Simulation summary

1. triclinic Ba5 N6 Ti2 (space group #2): DFT-HSE06 calculated electronic band gap 2.42 eV
2. trigonal Cd3 Mg1 Se6 Zn2 (space group #156): SCAN calculated electronic band gap 1.24 eV
3. wurtz-stannite Li₂CdSnS₄: DFT-HSE06 calculated electronic band gap 3.10 eV; vs experiment: band gap = 3.26 eV (powder, diffuse reflectance)
4. MgS (space group P63/mmc), on the lattice of MgSe: DFT-HSE06 calculated electronic band gap 3.50 eV
5. monoclinic Hg1 P1 Sb1 Sn3 (space group #11), (010)-oriented surface, 4.0 Å slab: DFT-HSE06 calculated electronic band gap 0.30 eV
6. monoclinic Ge16 Ni1 O56 Y15 (space group #8): DFT-HSE06 calculated electronic band gap 1.98 eV
7. monoclinic ordered Sn₀.₅Ge₀.₅S (space group #14): DFT-HSE06 calculated electronic band gap 1.51 eV
8. LaRu2CP (space group Cmcm): DFT-HSE06 calculated electronic band gap 0.00 eV
9. monoclinic I4 In1 Na1 Rb2 (space group #10), (100) biaxial strain, ε = -0.75%: PBE0 calculated electronic band gap 4.13 eV
10. orthorhombic Cl9 Rb3 Ti2 (space group #36): DFT-HSE06 calculated electronic band gap 2.47 eV
11. orthorhombic O4 Pt1 Sn1 (space group #65): HISS+SOC calculated electronic band gap 2.72 eV
12. Ba4ZnCd (space group P4/nmm): DFT-PBEsol calculated electronic band gap 0.00 eV
13. tetragonal Cl1 F23 Mo3 S1 (space group #107): DFT-HSE06 calculated electronic band gap 3.98 eV
14. tetragonal Rh2 Si1 Ta1 (space group #139): DFT-r2SCAN calculated electronic band gap 0.00 eV
15. hexagonal molybdenum mononitride (space group #194), under uniaxial strain of -0.5% in the [0001] direction: DFT-r2SCAN calculated electronic band gap 0.00 eV; vs experiment: unstrained MoN (phase not stated): band gap = 0 eV (a metal, no gap)
16. Ba5TaMo4O9F21 (space group P1): DFT-HSE06 calculated electronic band gap 5.00 eV